First-principles data

| Compound | Symmetry | Case | Functional | Remark | Result | expt. |
|---|---|---|---|---|---|---|
| hexagonal Nb3TaTe8 | P-6m2, No. 187 | - | r2SCAN+rVV10 | - | E_form -0.51 eV atom⁻¹ | - |
| Ti3Mn8Sn5 | Pm-3m | - | DFT-r2SCAN | - | net magnetization 1.46 μB per atom | - |
| orthorhombic CaLu2O4 | Pnma, No. 62 | La substitutional on Ca (LaCa) | r2SCAN with HSE06 band edges | further charges may be stable | no. of unpaired e⁻ (charge +1) 0.00; no. of unpaired e⁻ (charge 0) 1 | - |
| Zn3Fe2GeS8 | Aem2 | - | DFT-HSE06 | - | calculated band gap 1.83 eV | - |
| monoclinic CrF5In2 | C2/m, No. 12 | - | r2SCAN+U+rVV10 | - | energy above the ground-state hull 48 meV atom⁻¹; volumetric mass density 4.72 g/cm^3 | - |
| tetragonal CoMn2Po3 | I-4m2, No. 119 | - | DFT-r2SCAN | - | V/N 32.8 A^3/atom | - |
| triclinic BLaN2 | P-1, No. 2 | - | DFT-r2SCAN | - | hole polaron level above the VBM 0.61 eV; E_ST (hole) 0.13 eV | - |
| monoclinic IrPTe | P21/c, No. 14 | - | r2SCAN shifted to the HSE06 gap | - | refractive index along the b axis at 589 nm 4.74; index of refraction at 589 nm almost perpendicular to the ab-plane 4.76; principal refractive index at 589 nm (6° from a) 5.39 | - |
| tetragonal Al2O4Zn | P-42m, No. 111 | - | MACE-MPA-0 (machine-learned potential) | without LO-TO splitting | highest phonon wavenumber at q = 0 (without LO–TO splitting) 692 cm^-1 | Al2O4Zn (Fd-3m): highest zone-centre phonon = 758 cm⁻¹ (single crystal, Raman) |
| hexagonal AlB2N3 | P63mc, No. 186 | -1.5% biaxial strain in the (0001) plane | DFT-PBEsol | - | calculated lowest direct bandgap 4.616 eV | - |
| orthorhombic Cu2LiO2 | Pnma, No. 62 | - | r2SCAN+U | - | largest site-resolved magnetic moment 0.64 Bohr magnetons; saturation magnetisation μ_0M_s 0.00 T; energy by which FM order is favored over the best competing order -5 meV per magnetic atom | ordered moment = 0.85 μB (for Cu, give or take 0.15, the largest in an elliptical helix, the least 0.45 μB, at 12 K, by NMR and neutron diffraction, on a single crystal) |
| triclinic As2HfO7 | P-1, No. 2 | - | DFT-r2SCAN | - | net magnetization 0.00 μB per atom | - |
| orthorhombic C5H9N3 | P212121, No. 19 | - | r2SCAN+rVV10 | - | energy offset between the first and second valence bands 0.00 eV | - |
| monoclinic As2Cd2PSbSi2 | C2, No. 5 | - | DFT-HSE06 | - | calculated lowest direct bandgap 1.274 eV | - |
| monoclinic La2MgO6Ti | C2/m, No. 12 | - | DFT-r2SCAN | - | V/N 12.2 A^3/atom | La2MgO6Ti (P21/c): volume = 12.10 Å³/atom (diffraction) |
| rhombohedral Mn2MoO6Ta | R3, No. 146 | - | r2SCAN+U | - | shear modulus μ 50 GPa; modulus of elasticity in tension 137 GPa | - |